Computed values

HSE06 predicts that HfSnO4 (Cmmm) has a net magnetic moment μ of 0.00 μB/atom. r2SCAN gives triclinic Sc2ZrO5 (P-1) a high-frequency dielectric constant of 4.54, a lowest Γ-point optical vibrational wavenumber of 114 cm^-1, a highest Γ-point phonon frequency including LO–TO splitting of 778 cm^-1 and an average frequency of the IR-active modes of 222 cm^-1. r²SCAN+rVV10 gives orthorhombic TiP2S6 (Fdd2) a mean atomic volume of 24.8 Å³/atom. Measurements on it find a volume of 24.13 Å³/atom (diffraction). r2SCAN predicts that trigonal CsLaHg2Cd2 (P-3m1) has a mass density of 7.31 g/cm³, an energy relative to competing phases of 31 meV atom⁻¹, a crystal binding energy relative to isolated atoms of 1.63 eV atom⁻¹ and a density of states at the Fermi energy of 0.74 per eV per atom. PET-MAD-S 1.6 (machine-learned potential) gives TiNbB (P3m1) a lowest optical phonon frequency at Γ (imaginary shown as negative) of 227.4 cm^-1. r²SCAN+D4 gives orthorhombic SiPBr (Pmn21) a mean atomic volume of 24.8 Å³/atom. PBE predicts that B3 BeS has a static relative permittivity of 7.3. r²SCAN+D4 gives tetragonal LaAgOSe (P4/nmm) a mass density of 7.16 g/cm³. r2SCAN predicts that BeBC3N3 (R3m) (remark: without LO-TO splitting) has a highest Γ-point phonon frequency of 2276 cm^-1. r²SCAN+rVV10, against HSE06's band edges predicts that Sb_{Te} in orthorhombic LiZn2AlTe4 (Pnma) has a donor transition level below the conduction band minimum of 2.31 eV, an acceptor transition level relative to the valence band maximum of 1.05 eV and a deepest defect transition level, from the nearer of the VBM and CBM of 1.05 eV. HSE06@PBE gives rhombohedral Li2NbSbO6 (R3) (at the lattice parameters of Li2NbBiO6) a computed Eg of 4.60 eV. PET-OMat-S (machine-learned potential) predicts that Zr2CP (P-3m1) has a lowest optical phonon frequency at Γ (imaginary shown as negative) of 175.9 cm^-1. LAK gives orthorhombic Li2PdO2 (Immm) a conduction-band effective mass of 0.97 mₑ. PBEsol predicts that t-HfO2 has a relative permittivity εr (electronic contribution, averaged over directions) of 5.133, a n∞ (orientational average) of 2.266 and a signed birefringence (nε − nω) of -0.104. Experiment gives HfO2 (phase not stated) an electronic permittivity of 4 (refractive index squared) and a refractive index of 1.95 (infrared). r2SCAN gives rhombohedral Cu3ScSe3 (R-3) a mass density of 6.07 g/cm³, an energy relative to competing phases of 24 meV atom⁻¹ and a crystal binding energy relative to isolated atoms of 4.11 eV atom⁻¹. Experiment gives Cu3ScSe3 (trigonal, Cu2Gd2/3Se2 type) a density of 6.34 g/cm³ (X-ray). r2SCAN predicts that Cr2AsP3 (P21) has a mean atomic volume of 15.8 Å³/atom.